DFT results

According to DFT-r2SCAN, Mo2CrGe (P42/mmc) has an average volume of molybdenum atoms by Bader partitioning of 15.2 Å^3, an average volume of chromium atoms by Bader partitioning of 11.7 Å^3 and an average volume of germanium atoms by Bader partitioning of 15.9 Å^3.
At the DFT-HSE06 level, Nb (Pm-3n) shows a DOS near E_F (about ±0.2 eV) of 0.740 states/eV per atom.
According to r²SCAN with HSE06 band edges, Al on S's site in CaAl4S7 (Pmn21) (site 4b at 0.24 0.82 0.35) (remark: further charges may be stable) has a zero-phonon transition energy for hole capture by the q = -1 defect of 2.81 eV, a relaxation energy E_rel (hole capture, initial charge -1) of 0.71 eV, an average phonon energy for hole capture in charge state -1 of 32 meV, a S (Huang–Rhys, lower bound) for h⁺ capture at q = -1 of 21.9, a ΔE_b (classical, nonradiative hole capture, q = -1) of 1.56 eV and a vertical emission energy for radiative hole capture by the -1 state of 2.10 eV.
At the SOGGA level, tetragonal ZrSc7Bi4 (I-42m, tetragonal) shows a DOS near E_F (about ±0.4 eV) of 0.879 states/eV per atom.
According to DFT-r2SCAN, cubic AcPu2N4 (Fd-3m, cubic) has a magnetisation μ_0M of 0.66 T and a spin polarization ratio at the Fermi level of 100 %.
At the r²SCAN+SOC level, rhombohedral Co2NiPdAl4 (R-3m, rhombohedral) shows a Ni orbital magnetic moment (spin quantization axis along c) of 0.013 μ_B, a Pd orbital magnetic moment (spin quantization axis along c) of 0.005 μ_B, a nickel orbital moment m_orb for S ∥ a of 0.013 μ_B and a palladium orbital moment m_orb for S ∥ a of 0.006 μ_B.
According to HISS, the (010) surface of Ga2SSeTe (Cm) (7.8 Å film) has a computed electronic band gap of 2.97 eV.
At the revPBE level, β-GeS2 (remark: it relaxed far from the starting structure) shows a formation energy of -0.34 eV/atom. As measured, it has a formation enthalpy of -125 kJ/mol (at 298 K, by fluorine bomb calorimetry).
At the M11 level, orthorhombic ordered Sc0.2Al0.8N (Immm, orthorhombic) shows a reflectance R at λ = 589 nm of 9.896 %, a n(589 nm) of 1.918, an optical constant k at λ = 589 nm of 0.000, a n(193 nm) of 2.043 and an optical constant k at λ = 193 nm of 0.000. As measured, Sc0.2Al0.8N (wurtzite, P63mc) has a refractive index of 2.124 (film, at 1550 nm, in the basal plane, prism coupling).
At the DFT-r2SCAN level, orthorhombic Ca3Ga2Sn2 (Immm, orthorhombic) shows a G of 30 GPa and a tensile modulus of 74 GPa.
According to r²SCAN+rVV10, monoclinic Rb2BaZn2S4 (C2/m, monoclinic) has an atomic volume of 28.1 Å^3/atom.
According to r²SCAN+U, ZnCrP2O7 (P-1) has a thermal-conductivity-weighted median phonon mean free path Λ_50 at 300 K (Boltzmann transport, r2SCAN with Hubbard U) of 9.8 nm, a relative weight of four-phonon processes in the scattering of heat-conducting phonons at 300 K (r2SCAN+U Boltzmann transport) of 19.0 % and a κ_L/κ_L,bulk for 50 nm grains at 300 K (r2SCAN+U) of 77 %.